Ce2Ru2Zn in Immm, no. 71 was studied in vdW-DF-cx (remark: doubtful: it includes the strain energy of another functional's geometry), where its energy of formation equals -0.29 eV/atom.
Within MACE-MPA-0 (machine-learned potential), Co4Fe3Pd in P-6m2, no. 187 is found to have an energy of formation of 0.07 eV/atom.
ScAu in Pm-3m was studied in revPBE, where its energy of formation equals -0.80 eV/atom. In experiments on ScAu (Pm-3m), the formation enthalpy is -152 kJ/mol.
Within r²SCAN, Mg5Fe(CO3)6 in P-3, no. 147 is found to have an energy of formation of -2.08 eV/atom.